Pnma SrV2O6(101) on Pm-3m LaAlO3(110) / r2SCAN+rVV10 with HSE06 band edges / E_v(SrV2O6) - E_v(LaAlO3): -0.58 eV / E_c(SrV2O6) - E_c(LaAlO3): -1.24 eV
Rb3K3TeS2Se3 (space group R3, No. 146), +1.5% axial strain along [1-100] at fixed cross-section / PET-OMat-S (machine-learned potential) (remark: without LO-TO splitting) / maximum zone-center phonon frequency (no LO-TO splitting): 346 cm-1
NdZnSbO (space group P4/nmm, No. 129) / r²SCAN (remark: without LO-TO splitting) / maximum zone-center phonon frequency (no LO-TO splitting): 441 cm-1
Ca2MgO3 (space group P-3m1, No. 164), 600 K / r²SCAN / κ_ph: 5.1 W/(m·K) / κ_lat without phonon-isotope scattering: 5.1 W/(m·K) / lattice thermal conductivity at a crystallite size of 100 nm: 4.4 W/(m·K) / lattice thermal diffusivity (D_lat): 1.6 mm²/s / C_V per unit volume: 3.21 MJ/(m³ K) / heat-capacity-weighted anharmonic phonon linewidth as a percentage of frequency: 5.3
SnGe7Si4 (space group P3m1, No. 156) / GFN1-xTB (tight binding) / Voigt–Reuss–Hill shear modulus: 27.67 GPa / E_VRH: 73.40 GPa / C11: 106.6 GPa / C12: 54.51 GPa / C13: 44.21 GPa / C33: 136.4 GPa
substitutional Be impurity (Ge or Si site) at the Si0.5Ge0.5-on-Si(001) interface, 1.69×10¹⁴ atoms/cm² / HSE (remark: the alloy is an ordered stand-in) / E(impurity at interface) − E(impurity in bulk Si): -0.57 eV / E_seg (relative to bulk Si0.5Ge0.5): 0.12 eV / energy to move the dopant from the silicon interior to the Si0.5Ge0.5 interior: -0.69 eV
chalcopyrite ZnSnAs2, under biaxial strain of +1% in the (001) plane / HSE12s / average volume per atom: 25.6 Å³ per atom [experimental value: unstrained ZnSnAs2 (I-42d): volume = 25.04 Å³/atom (diffraction)]
HAlS2 (space group Pmn2_1, No. 31) / evGW0@r2SCAN (remark: doubtful) / reflectance at 589 nm: 14.07 % / index of refraction n for 589 nm light: 2.200 / extinction coefficient at 589 nm: 0.000